Computed values

TaAl (space group Cmcm) by DFT (r2SCAN) -> R(450 nm) 47 %, R(550 nm) 53 %, R(633 nm) 56 %, R(650 nm) 56 %
CaN₁₀Si₇(010) surface (space group Pc) by r2SCAN+rVV10 -> E_surf 2.3 J/m2
cubic CsPbBr₃(100) with a NaBr(100) overlayer by r2SCAN+rVV10 -> ideal work of separation (W_sep) 0.373 J/m2, shortest nearest-neighbor distance across the interface 3.07 Å, dipole potential step across the interface -0.177 eV
Hf2S2TeSe (space group Pmc21) by r2SCAN+D3(BJ) -> ΔEf -1.6 eV per atom
Fe₄PdV (space group F-43m) by DFT (r2SCAN) -> net spin moment 1.4 μB/atom
Cl₃H₄NPb (space group R3), applied [1-100]–[0001] shear of +2.25% by DFT (r2SCAN) (remark: without LO-TO splitting) -> highest phonon wavenumber at q = 0 (without LO–TO splitting) 3416 cm-1
Zn₃P₂(001) with a Co₂Si(100) overlayer by r2SCAN+rVV10 (remark: this method failed a lab check: work of separation) -> ideal work of separation (W_sep) 3.02 J/m2
Ba2RhPtN (space group P4/mmm) by r2SCAN+rVV10 -> occupation n_5p per Ba atom 6.0, Ba 5p-band center vs. EF (occupied states) -12.98 eV, occupation n_4d per Rh atom 8.0, Rh 4d-band center vs. EF (occupied states) -2.43 eV, occupation n_5d per Pt atom 9.5, Pt 5d-band center vs. EF (occupied states) -1.59 eV
Sc2SiGeO7 (space group Cm), -2.25% biaxial strain in the (001) plane, other dimensions held by DFT-PBEsol -> static k value 11
CoNbNiRh (space group Pmmm) by r2SCAN with spin–orbit coupling -> mL(Nb) with spins along the c direction -0.006 μB, mL(Co) with spins along the c direction 0.045 μB, mL(Rh) with spins along the c direction 0.009 μB, orbital moment μL of Nb for b-axis magnetisation -0.006 μB, orbital moment μL of Co for b-axis magnetisation 0.044 μB
Sr3BiN (space group Pm-3m) by hybrid DFT (HSE06) -> theoretical min. direct gap 0.94 eV; vs measured: band gap 0.89 eV (powder, diffuse reflectance)
FFeNaO₄P (space group Pbcn) by r2SCAN+U -> maximum local spin magnetic moment μ_spin within a sphere 3.98 μB, energy change from the most favourable altermagnetic order to the most favourable competing order -6.2 meV per magnetic atom
cotunnite HfO2 (space group Pnma) by DFT (r2SCAN) -> Hf-projected ⟨ωph⟩ 163 cm-1, O-projected ⟨ωph⟩ 483 cm-1
Al₂BeC₃₆Si₃₄ (space group Cm) by DFT (r2SCAN) -> net spin moment 0.0 μB/atom
AgBaGeNaS₄ (space group I-4) by DFT (r2SCAN) -> formation energy relative to the convex hull 3 meV atom⁻¹, atomisation energy per atom 3.88 eV per atom, theoretical density 3.99 g/cm^3
Cd₃HgSe₄ (space group P-43m), p-type transport by r2SCAN with spin–orbit coupling (remark: The undoped crystal's own electrons and holes change the coefficient by 10 μV/K or more up to 10¹⁸ per cm³ at 600 K and up to 10¹⁹ at 900 K, and the second set's often at heavier doping and lower temperature too. Those values, of which some even have their sign reversed, hang on the gap, and on giving electrons and holes the same relaxation time. r2SCAN usually makes a gap too narrow. HSE06 gives these bands a gap of 0.94 eV) -> thermopower S with 1e+18 carriers/cm³ at 600 K 526 μV K⁻¹, thermopower S with 1e+19 carriers/cm³ at 600 K 409 μV K⁻¹, thermopower S with 1e+20 carriers/cm³ at 600 K 223 μV K⁻¹, thermopower S with 1e+21 carriers/cm³ at 600 K 96 μV K⁻¹
BaGd₂O₅Pt (space group P4/mbm) by DFT (r2SCAN) -> ΔEf -2.9 eV per atom
RbTlMgCl6 (space group P312) by hybrid DFT (HSE06) -> theoretical min. direct gap 3.71 eV, bandgap calculated with spin–orbit coupling (SOC) 3.70 eV, theoretical SOC-corrected minimum direct gap 3.70 eV
BaSrZnAs2 (space group Cmc21), electrons by HSE06 with spin–orbit coupling -> thermopower S with 1e+18 carriers/cm³ at 300 K -394 μV K⁻¹, thermopower S with 1e+19 carriers/cm³ at 300 K -210 μV K⁻¹, thermopower S with 1e+20 carriers/cm³ at 300 K -72 μV K⁻¹
Sc₂Te₃ (space group P-31c) by r2SCAN+rVV10 -> K0 42 GPa
BaCaMgSbP (space group Cmc21), Sb vacancy by r2SCAN+rVV10 with HSE06 band edges (remark: further charges may be stable) -> emission linewidth at 300 K for electron capture by the +2 charge state 0.28 eV
Cu₂Rb₂S₄Ti (space group P4₂/mcm), Rb vacancy (V(Rb)), growth conditions most conducive to defect formation by r2SCAN with HSE06 band edges (remark: further charges may be stable) -> midgap formation energy -0.50 eV
ScAg2InO4 (space group P-3m1) by DFT-PBEsol -> lowest zone-center optical phonon frequency (negative if imaginary) 32.68 cm-1, ε∞ (isotropic average) 5.943, direction-averaged lattice contribution to the thermal conductivity at 300 K 15.81 W/(m K), lattice thermal conductivity parallel to c (300 K) 19.30 W/(m K), direction-averaged lattice contribution to the thermal conductivity at 300 K with every element isotopically pure 15.86 W/(m K), isotropically averaged refractive index n(λ → ∞) 2.438
Pb₄SSe₂Te (space group P4/mmm) by r2SCANh -> theoretical VBM–CBM gap 0.8 eV